Calculated properties

Li₂PbSnS₂Se₂ (P4̄2₁m); PET-OMat-S (machine-learned potential); mean atomic volume: 26.1 Å³ per atom
Gd₂Ni₃Si (P6₃/mmc); r2SCAN+rVV10; mean atomic volume: 15.5 Å³ per atom
GeTeSe (P21/m); r2SCAN+rVV10; mean atomic volume: 26.0 Å³ per atom
Cd₂Al₆Te₁₁ (C2); r2SCAN+rVV10; mean atomic volume: 32.3 Å³ per atom
La₂MnSb₄ (P4̄m2); r2SCAN; mean atomic volume: 29.6 Å³ per atom
GeMoO₄ (I4₁md); r2SCAN0; mean atomic volume: 10.2 Å³ per atom
Ca₂InSbO₆ (R3); r2SCAN; mean atomic volume: 12.8 Å³ per atom
In₂Al₂NP₃ (Pmm2), uniaxial [010] strain of +1.5%; r2SCAN; mean atomic volume: 20.1 Å³ per atom
Li₂CoP₄O₁₂ (C2/c); r2SCAN+U; mean atomic volume: 12.7 Å³ per atom
Al4P3As (R3m), at 8 GPa; GFN1-xTB (tight binding); mean atomic volume: 19.6 Å³ per atom
Cd₄HgZnTe₆ (P3m1), uniaxial [0001] strain of +2%; Stillinger-Weber (force field); mean atomic volume: 33.2 Å³ per atom
CaIr2Ga2 (P4/mbm); rMS-RPBEl; mean atomic volume: 16.3 Å³ per atom
TiNb3S5Se3 (P3m1); rVV10; mean atomic volume: 21.1 Å³ per atom
CuAuAl₂S₄ (I4̄), under an applied pressure of 2 GPa; HSE06; mean atomic volume: 19.2 Å³ per atom
Ruddlesden-Popper distrontium titanate (I4/mmm), (001) biaxial strain, ε = +1%; PBEsol; mean atomic volume: 13.6 Å³ per atom [expt.: unstrained Sr2TiO4 (I4/mmm): volume = 13.58 Å³/atom (diffraction)]
ZnHg₃Te₄ (R3m); Stillinger-Weber (force field); mean atomic volume: 32.2 Å³ per atom